formula  space group  system  method  remark  result  measured
usovite-type V2MnCaBa2F14  -  -  r2SCAN+U shifted to the HSE06 gap  -  energy at which direct absorption first reaches 1 per micrometre 3.79 eV; computed optical absorption onset relative to Eg 0.19 eV; energy at which direct absorption first reaches 10 per micrometre 4.52 eV; 589 nm absorption coefficient due to k-conserving transitions 0.00 per μm; ideal PCE at 0.5 μm absorber thickness (direct transitions only) 0.2 %  -
CaBi2O6Te  R3  -  r2SCAN  -  electron eff. mass (ab plane) 0.71 m_0; electron effective mass along c 9.3 m_0  -
Ba6N3Br2Cl  P-3m1  -  r2SCAN+rVV10  -  principal EFG component Vzz at the Br site 5.02 ×10²¹ V/m²; EFG asymmetry (Br) 0.00; magnitude of CQ(Br) 37.5 MHz; highest-frequency Br NQR line 18.7 MHz; principal EFG component Vzz at the Cl site 1.05 ×10²¹ V/m²; EFG asymmetry (Cl) 0.00  -
Y8Zn2In  C2/m  -  r2SCAN  -  absorptive part of the interband relative permittivity at 0.5 eV 55; absorptive part of the interband relative permittivity at 0.75 eV 36; absorptive part of the interband relative permittivity at 1 eV 34; absorptive part of the interband relative permittivity at 1.25 eV 28; absorptive part of the interband relative permittivity at 1.5 eV 24; absorptive part of the interband relative permittivity at 2 eV 20  -
indium titanium vanadium iodide InTiVI6  C2  -  r2SCAN+U+rVV10 shifted to the HSE06 gap  -  RI (long-wavelength limit) 2.37; optical dielectric constant 5.59; n(589 nm) 2.28; Δn(λ → ∞) 0.048; birefringence at 589 nm 0.141; energy at which direct absorption first reaches 1 per micrometre 1.67 eV  -
Sr2PtHfO6  C2/m  -  r2SCAN  -  energy above hull (E_hull) 0.0 meV/atom; energy of cohesion 5.97 eV/atom; ρ_calc 8.27 g/cm3; SOC-corrected formation energy -2.714 eV/atom  -
PbHfS3  R-3c  -  HSE06  -  volume per atom 23.1 Å^3/atom  PbHfS3 (Pnma): volume = 23.40 Å³/atom (diffraction)
non-crystalline SiAlBSrON (24.4 at.% Si, 6.3 at.% Al, 5.9 at.% B, 5.5 at.% Sr, 29 at.% O and 29 at.% N)  -  -  r2SCAN+rVV10  a learned potential made the glass  specific heat capacity in the harmonic approximation at 500 K 0.865 kJ/(kg K); specific heat capacity in the harmonic approximation at 600 K 0.922 kJ/(kg K)  -
magnesium zinc cadmium sulfide Mg4ZnCd3S8  P1  -  PET-OMat-S (machine-learned potential)  -  transverse sound velocity vt of the polycrystalline aggregate 2.437 km/s; ΘD (elastic) 283.2 K  -
lanthanum chromium silicide LaCrSi2  Cmcm  -  r2SCAN  -  magnitude of CQ(Cr) 5.01 MHz; highest-frequency Cr NQR line 2.52 MHz  -
ScSi on Si(111), with segregated Ga  -  -  r2SCAN with HSE06 band edges  this method failed its lab check  n-type barrier height 0.60 eV; p-type barrier height 0.52 eV  -
Zr3Zn2Al4  C2/m  -  r2SCAN  -  Zr 4d PDOS per atom integrated over occupied states 3.4; Zr 4d-band center vs. EF (occupied states) -2.09 eV; Zn 3d PDOS per atom integrated over occupied states 9.9; Zn 3d-band center vs. EF (occupied states) -7.72 eV; Al 3p PDOS per atom integrated over occupied states 2.5; Al 3p-band center vs. EF (occupied states) -3.15 eV  -
intermetallic Ca2Cu7Al12  P-3  -  r2SCAN  -  resistivity–mean free path product along the worst axis 20.1 ×10⁻¹⁶ Ω m²  -
thallium silver calcium chloride Tl2AgCaCl5  Cmc2_1  -  r2SCAN+rVV10  -  mean Bader effective charge QB of Tl 0.75 e; mean Bader effective charge QB of Ag 0.57 e; mean Bader effective charge QB of Ca 1.60 e; mean Bader effective charge QB of Cl -0.73 e  -
Cs3OI  Pm-3m  -  PET-MAD-S 1.6 (machine-learned potential)  -  bulk modulus B 18 GPa  -
CsAsO3  P2_1/c  -  r2SCAN  -  electron effective mass for density of states calculations 0.58 m_0; effective density of states at the conduction band edge at 300 K 1.1e+19 cm⁻³; energy separation between the two lowest conduction bands 0.48 eV; hole mass 25 m_0; valence-band density-of-states effective mass 17 m_0; VB effective density of states at 300 K 1.8e+21 cm⁻³  -
intermetallic Ta6W5Cr  Immm  -  r2SCAN  -  principal EFG component Vzz at the Cr site 0.58 ×10²¹ V/m²; EFG asymmetry (Cr) 0.36; magnitude of CQ(Cr) 2.12 MHz; highest-frequency Cr NQR line 1.08 MHz  -
Hf5Fe  C2/m  +0.5% uniaxial strain along [001]  r2SCAN  -  volume per atom 19.9 Å^3/atom  -
RuAgH2Cl8  P-1  -  r2SCAN+rVV10 shifted to the HSE06 gap  -  RI (long-wavelength limit) 2.67; optical dielectric constant 7.16; n(589 nm) 2.33; Δn(λ → ∞) 0.939; birefringence at 589 nm 0.743; energy at which direct absorption first reaches 1 per micrometre 1.03 eV  -
strontium magnesium oxide SrMgO2  Pnma  -  r2SCAN  -  conduction-band effective mass along a 0.37 m_0; electron effective mass me* along the b direction 0.39 m_0; electron effective mass along c 0.42 m_0  -
Ag2Al3  P1  -  r2SCAN  -  enthalpy of formation 0.01 eV/atom  -
V4Nb4SrBa7O24  I-42m  -  HSE06  -  max. atomic moment 1.50 μB; magnetization 0.00 T; ferromagnetic stabilization energy relative to the lowest competing magnetic order -17 meV per magnetic atom  -
intermetallic ScHf3Ni12  P4/mmm  -  r2SCAN  -  volume-normalised absorption cross-section of a small spherical particle in water over 400–700 nm 8.4 μm²/μm³; volume-normalised absorption cross-section of a small spherical particle in water over 700–1350 nm 1.6 μm²/μm³  -
(H3O)2ZrF6  C2/c  -  r2SCAN+rVV10  -  average phonon frequency of the Zr atoms 245 cm^-1; average phonon frequency of the O atoms 479 cm^-1; average phonon frequency of the H atoms 1639 cm^-1; average phonon frequency of the F atoms 299 cm^-1  -